We ran harmonic phonons in HSE06 (as a correction to r2SCAN's) on Li2SiS3 (space group Cmc21) and found that its HSE06 vibrational entropy S_vib at 298 K is 138.6 J/(mol K), its harmonic vibrational specific heat C_v at T = 298 K calculated with HSE06 is 124.2 J/(mol K), its high-to-low edge ratio of the lowest-lying vibrational band gap with the HSE06 hybrid functional (1 for a gapless spectrum) is 1.08, its HSE06 highest zone-center phonon frequency without the non-analytical correction is 598 cm⁻¹, its largest imaginary phonon frequency (HSE06, given as negative, 0 if none) is 0 cm⁻¹ and its minimum Γ-point optical mode frequency with the HSE06 hybrid functional (imaginary modes negative) is 95 cm⁻¹.
We ran PBEsol+DMFT on Al2Ni2PtRu (space group No. 99) and found that its γ_el is 12.024 mJ/(mol K²).
When monoclinic aluminum orthoniobate (AlNbO4) (space group No. 12) is calculated with PET-OMAD-S (machine-learned potential), the lowest optical-branch frequency at the BZ center (negative for an imaginary mode) is 118.9 cm⁻¹, the mean linear expansion coefficient α at 300 K is 3.640 ppm/K, the Grüneisen parameter at 300 K is 0.779, the C_p at 300 K is 106.86 J/(mol K) and the third-law entropy at 298.15 K is 92.16 J/(mol K). Experimentally, it has a heat capacity of 98.88 J/(mol K) (polycrystal, 273 K, DSC).
When Rb3P6N11 (space group No. 213) is calculated with DFT (r2SCAN), the vibrational entropy S_vib at T = 50 K is 38 J/(mol K), the vibrational entropy S_vib at T = 100 K is 100 J/(mol K), the vibrational entropy S_vib at T = 200 K is 216 J/(mol K), the vibrational entropy S_vib at T = 298 K is 320 J/(mol K), the vibrational entropy S_vib at T = 600 K is 572 J/(mol K) and the vibrational entropy S_vib at T = 1000 K is 798 J/(mol K).
When In8Au2Pd3 (space group No. 65) is calculated with DFT (r2SCAN), the energy above the ground-state hull is 38 meV per atom, the cohesive energy (E_coh) is 3.36 eV per atom, the DOS(E_F) is 0.32 per eV per atom, the bare electronic specific heat coefficient γ is 9.9 mJ/(mol K²), the theoretical density is 9.80 g/cc and the formation energy with SOC is -0.419 eV per atom.
We ran r2SCAN, harmonic on Ag6GeO4(SO4) (space group I41/amd) and found that its vibrational contribution to the entropy at 298 K using the r²SCAN functional is 454 J/(mol K), its r2SCAN maximum zone-center phonon frequency without the nonanalytic correction is 1079 cm⁻¹, its largest-magnitude imaginary frequency in the r2SCAN phonon spectrum (shown as negative, 0 if none) is 0 cm⁻¹, its min. optical phonon freq. at Γ (DFT-r2SCAN, neg. if imag.) is 44 cm⁻¹, its ⟨ω_ph⟩ (r2SCAN) is 324 cm⁻¹ and its zero-point energy E_ZP from r2SCAN phonons is 60.2 meV per atom.
When ScSbO4 (space group No. 65) is calculated with r2SCAN, harmonic, the ratio of upper to lower edge energy of the lowest-energy phonon gap with the r2SCAN meta-GGA (taken as 1 if gapless) is 1, the zero-point energy E_ZP from r2SCAN phonons is 73.4 meV per atom and the vibrational contribution to the entropy at 298 K using the r²SCAN functional is 97.8 J/(mol K).
When SrEuTe2 (space group R-3m) is calculated with r2SCAN+rVV10, the energy above the ground-state hull is 6 meV per atom, the cohesive energy (E_coh) is 4.34 eV per atom, the DOS(E_F) is 0.10 per eV per atom, the bare electronic specific heat coefficient γ is 0.92 mJ/(mol K²), the theoretical density is 5.73 g/cc and the formation energy with SOC is -1.990 eV per atom.
We ran PBEsol+DMFT on GaMoTi2 (space group No. 225) and found that its γ_el is 7.276 mJ/(mol K²).
When RuNb3 (space group No. 123) is calculated with DFT (r2SCAN), the energy above the ground-state hull is 0.0 meV per atom, the cohesive energy (E_coh) is 6.65 eV per atom, the DOS(E_F) is 0.47 per eV per atom, the bare electronic specific heat coefficient γ is 4.44 mJ/(mol K²) and the theoretical density is 9.44 g/cc.
We ran DFT (r2SCAN) on MoWO4 (space group No. 2) and found that its energy above the ground-state hull is 0.0 meV per atom, its cohesive energy (E_coh) is 6.28 eV per atom, its DOS(E_F) is 0.18 per eV per atom, its bare electronic specific heat coefficient γ is 2.52 mJ/(mol K²), its theoretical density is 8.59 g/cc and its formation energy with SOC is -2.109 eV per atom.
We ran DFT (r2SCAN) on Sc5Sb3 (space group P63/mcm) and found that its energy above the ground-state hull is 10 meV per atom, its cohesive energy (E_coh) is 4.43 eV per atom, its DOS(E_F) is 0.61 per eV per atom, its bare electronic specific heat coefficient γ is 11.44 mJ/(mol K²), its theoretical density is 5.35 g/cc and its formation energy with SOC is -0.962 eV per atom. Experiment gives Sc5Sb3 (Pnma) a formation enthalpy of -763.2 kJ/mol (powder, 298 K, high-temperature direct synthesis calorimetry).
We ran DFT (r2SCAN) on SnGa3Pt4Sr2 (space group No. 115) and found that its energy above the ground-state hull is 11 meV per atom, its cohesive energy (E_coh) is 4.72 eV per atom, its DOS(E_F) is 0.45 per eV per atom, its bare electronic specific heat coefficient γ is 10.7 mJ/(mol K²), its theoretical density is 10.35 g/cc and its formation energy with SOC is -0.878 eV per atom.
We ran DFT (r2SCAN) on Au4SrBa4 (space group No. 12) and found that its energy above the ground-state hull is 36 meV per atom, its cohesive energy (E_coh) is 3.32 eV per atom, its DOS(E_F) is 0.69 per eV per atom, its bare electronic specific heat coefficient γ is 14.58 mJ/(mol K²), its theoretical density is 6.58 g/cc and its formation energy with SOC is -0.679 eV per atom.
We ran DFT (r2SCAN) on Hf3Zr3GaBi2 (space group P-62m) and found that its energy above the ground-state hull is 94 meV per atom, its cohesive energy (E_coh) is 5.22 eV per atom, its DOS(E_F) is 0.30 per eV per atom, its bare electronic specific heat coefficient γ is 6.30 mJ/(mol K²), its theoretical density is 10.66 g/cc and its formation energy with SOC is -0.363 eV per atom.
When TiNdGe (space group No. 129) is calculated with PBEsol+DMFT, the γ_el is 13.398 mJ/(mol K²).